Computed values

DFT (r2SCAN) gives ordered Sc2Se0.5S2.5 (space group C2/m, #12) an averaged LO-phonon energy E_LO of 44 meV.
DFT (PBEsol) gives Zn3V2O8 (space group R-3m, #166) (+2% biaxial strain in the (0001) plane, other dimensions held) a strain energy of 6.434 meV atom⁻¹ and a mean in-plane normal stress in the tension-positive convention of 5.251 GPa.
DFT (r2SCAN) gives Ca3AsN (space group Pnma) a mean atomic volume of 21.3 A^3/atom. When it is measured, the volume is 21.54 Å³/atom (diffraction).
DFT (r2SCAN) gives Zr3Cu2Au (space group P4mm, #99) a number of electrons outside the atoms per formula unit of 0.27.
DFT (r2SCAN) gives a neutral Pd-on-Ru antisite in RuPt4Pd (space group P4/mmm) (54-atom cell, from the pure elements) a ΔE_f of 0.14 eV.
r2SCAN+rVV10 predicts that NiPt3O8 (space group R-3m) has a VB1–VB2 splitting of 0.22 eV.
DFT (r2SCAN) gives Y(CO3)F (space group P-62m, #189) an in-plane electron effective mass m*_ab of 3.2 m_e and an electron m* (∥ c) of 1.3 m_e.
r2SCAN with HSE06 band edges predicts that a titanium substitutional on tantalum (Ti_Ta) in AlTaO4 (space group I4_1md, #109) (remark: further charges may be stable) has an unpaired electron count at charge 0 of 1, an unpaired electron count at charge -1 of 0.00 and an unpaired electron count at charge -2 of 1.